Task: estimate the r²SCAN result for TaWMoP3 [P-6].
Answer: average volume per atom 15 Å3/atom

Q: What does optB88-vdW give for Y2Mg3Cd5 [Amm2, No. 38]?
A: The average volume per atom is 24 Å3/atom.

Q: What does r²SCAN give for rubidium tribromide [R-3m, No. 166]?
A: The average volume per atom is 35 Å3/atom.

Q: What does r²SCAN give for NaCrF3 [C2/c, No. 15]?
A: The average volume per atom is 13 Å3/atom.

In experiments on Na2HgO2 (I4/mmm), the volume is 15.58 Å³/atom (diffraction).
Q: What does PBE+D3(BJ) give for Na2HgO2 [I4/mmm, No. 139]?
A: The average volume per atom is 15 Å3/atom.

Task: estimate the r2SCANh result for Ba3YbTa2O9 [P-3m1] (no spin).
Answer: average volume per atom 15 Å3/atom

In experiments on CuS (P63/mmc), the volume is 16.96 Å³/atom (295 K, diffraction).
Task: estimate the r²SCAN result for cupric sulfide [Amm2, No. 38].
Answer: average volume per atom 17 Å3/atom

Task: estimate the PBE+D3(BJ) result for Hg4Te3Se [P-43m, No. 215].
Answer: average volume per atom 34 Å3/atom

When unstrained Ti2CS (P63/mmc) is measured, the volume is 12.49 Å³/atom (diffraction).
Task: estimate the GGA-PBEsol result for H-phase Ti2CS ((0001) in-plane biaxial strain of -2%).
Answer: average volume per atom 12 Å3/atom

Task: estimate the r2SCAN+D4 result for MgZnF4 [I41md].
Answer: average volume per atom 11 Å3/atom

Experiment gives Li2Se (Fm-3m) a volume of 18.05 Å³/atom (diffraction).
Task: estimate the PBE+D3(BJ) result for antifluorite dilithium selenide.
Answer: average volume per atom 17 Å3/atom

Q: What does GGA-PBE give for ThSbTe [Immm, No. 71]?
A: The average volume per atom is 32 Å3/atom.

In the lab, KCdF3 (Pnma) shows a volume of 16.13 Å³/atom (diffraction).
Task: estimate the r²SCAN result for cubic potassium cadmium trifluoride [Pm-3m, No. 221].
Answer: average volume per atom 17 Å3/atom

Experimentally, SiC (P63mc) has a volume of 10.34 Å³/atom (diffraction).
Task: estimate the PET-MAD-S 1.6 (machine-learned potential) result for 2H-SiC [P63mc].
Answer: average volume per atom 10 Å3/atom

Task: estimate the GGA-PBEsol result for TaNb [Pm-3m, No. 221].
Answer: average volume per atom 18 Å3/atom

Experimentally, unstrained IrO2 (P42/mnm) has a volume of 10.68 Å³/atom (diffraction).
Task: estimate the r²SCAN result for iridium dioxide [P42/mnm, No. 136] ((001) in-plane biaxial strain of +2.4%).
Answer: average volume per atom 11 Å3/atom

In the lab, TaAl3 (I4/mmm) shows a volume of 15.75 Å³/atom (293 K, diffraction).
Q: What does GGA-PBE give for D022 tantalum trialuminide?
A: The average volume per atom is 16 Å3/atom.

Q: What does r²SCAN give for Cs2PdH4 [P42/mnm, No. 136]?
A: The average volume per atom is 24 Å3/atom.

In the lab, Rb2Se (Fm-3m) at ambient pressure shows a volume of 42.97 Å³/atom (diffraction).
Task: estimate the r²SCAN result for antifluorite dirubidium selenide (1 GPa).
Answer: average volume per atom 41 Å3/atom

Experimentally, CdS (F-43m) has a volume of 24.81 Å³/atom (diffraction).
Task: estimate the HSE06+D3 result for cadmium(II) sulfide [R3m, No. 160].
Answer: average volume per atom 24 Å3/atom

Q: What does r2SCAN+rVV10 give for La2ThBe3Si3 [P63/mmc]?
A: The average volume per atom is 20 Å3/atom.

Q: What does GGA-PBE give for CsLuTi2O6 [Amm2, No. 38]?
A: The average volume per atom is 14 Å3/atom.

Task: estimate the r²SCAN result for delta-magnesium tetrahydroborate.
Answer: average volume per atom 9 Å3/atom

Task: estimate the r2SCAN+rVV10 result for RbNi2Se2 [I4/mmm].
Answer: average volume per atom 21 Å3/atom